DFT results

Task: estimate the HSE result for K₃PmTb₂Se₆ (potassium promethium terbium selenide) [C2/m, No. 12] (remark: 4f levels left out).
Answer: calculated least direct gap 3.16 eV

Task: estimate the r²SCAN result for RbCr3Se3 [P63/m].
Answer: calculated least direct gap 0.88 eV

Task: estimate the HSE result for KNa3Pd10P20 [P-1].
Answer: calculated least direct gap 1.34 eV

Q: What does r²SCAN+U give for CaLaCrTiO6 [Pc]?
A: The calculated least direct gap is 2.49 eV and the calculated band gap with spin-orbit coupling is 2.39 eV.

Q: What does HSE give for Ag₂ZnGeTe₃Se [Cm, No. 8]?
A: The calculated least direct gap is 0.42 eV.

Task: estimate the HSE result for CsAl(CN₂)₂ [P4₁22, No. 91].
Answer: calculated least direct gap 5.25 eV

Task: estimate the r²SCAN result for AgInMoO5 [C2/c].
Answer: calculated least direct gap 2.09 eV

Experiment gives NaSbO3 (ilmenite, R-3) a band gap of 3.6 eV.
Task: estimate the HSE result for orthorhombic perovskite sodium antimonate.
Answer: calculated least direct gap 3.12 eV and calculated band gap with spin-orbit coupling 3.13 eV

Task: estimate the HSE result for francium bromide (FrBr) [Fm-3m, No. 225].
Answer: calculated least direct gap 5.10 eV, calculated band gap with spin-orbit coupling 4.73 eV and calculated least direct gap with spin-orbit coupling 4.87 eV

Q: What does HSE give for Pt₂SnSe₆ (platinum tin selenide) [C2/m, No. 12]?
A: The calculated least direct gap is 1.60 eV, the calculated band gap with spin-orbit coupling is 0.97 eV and the calculated least direct gap with spin-orbit coupling is 1.58 eV.

Task: estimate the HSE result for MgMnP₄O₁₂ [C2/c, No. 15].
Answer: calculated least direct gap 5.84 eV

Task: estimate the HSE result for SiTe2O8 [P21].
Answer: calculated least direct gap 3.34 eV, calculated band gap with spin-orbit coupling 3.31 eV, density 5.65 g/cm³ and energy above competing phases 139 meV/atom

Task: estimate the r²SCAN+U result for PbFeO₄ (lead iron oxide) [P2/c, No. 13].
Answer: calculated least direct gap 0.57 eV and calculated band gap with spin-orbit coupling 0.53 eV

Q: What does HSE give for Na₂UTaO₆ (sodium uranium tantalum oxide) [P4mm, No. 99]?
A: The calculated least direct gap is 3.80 eV.

Experimentally, CuGaTeSe (I-42d) has a band gap of 1.4 eV (film, optical transmittance and reflectance) and a band gap of 1.5 eV (film, optical transmittance and reflectance).
Task: estimate the r²SCANh result for CuGaTeSe [Cc, No. 9].
Answer: calculated least direct gap 1.28 eV, calculated band gap with spin-orbit coupling 1.18 eV, density 5.78 g/cm³ and energy above competing phases 15 meV/atom

As measured, TlI (Cmcm) has a band gap of 2.79 eV.
Task: estimate the HSE result for TlI [Fm-3m].
Answer: calculated least direct gap 2.75 eV

Q: What does HSE give for scandium iodide (ScI₃) [R-3, No. 148]?
A: The calculated least direct gap is 3.29 eV, the calculated band gap with spin-orbit coupling is 2.65 eV and the calculated least direct gap with spin-orbit coupling is 3.00 eV.

Q: What does HSE give for KPdHCl₆ [P-1, No. 2]?
A: The calculated least direct gap is 2.23 eV and the calculated band gap with spin-orbit coupling is 2.15 eV.

Q: What does HSE give for Ga₄Al₂O₉ (gallium aluminum oxide) [P-3c1, No. 165]?
A: The calculated least direct gap is 5.70 eV and the calculated band gap with spin-orbit coupling is 5.56 eV.

Q: What does HSE give for CsSr₂I₅ (cesium strontium iodide) [I4/mcm, No. 140]?
A: The calculated least direct gap is 4.54 eV, the calculated band gap with spin-orbit coupling is 4.30 eV, the density is 4.43 g/cm³ and the energy above competing phases is 21 meV/atom.

Task: estimate the HSE result for Rb₂LiInF₆ (rubidium lithium indium fluoride) [Fm-3m, No. 225].
Answer: calculated least direct gap 7.85 eV and calculated band gap with spin-orbit coupling 7.83 eV

Task: estimate the r²SCAN+U result for alpha-nickel orthosilicate.
Answer: calculated least direct gap 3.90 eV

Q: What does HSE give for RbKSe₅ (rubidium potassium selenide) [Cm, No. 8]?
A: The calculated least direct gap is 1.83 eV and the calculated band gap with spin-orbit coupling is 1.46 eV.

Q: What does HSE give for C₂S₇Cl₆ [P-1, No. 2]?
A: The calculated least direct gap is 3.99 eV and the calculated band gap with spin-orbit coupling is 3.88 eV.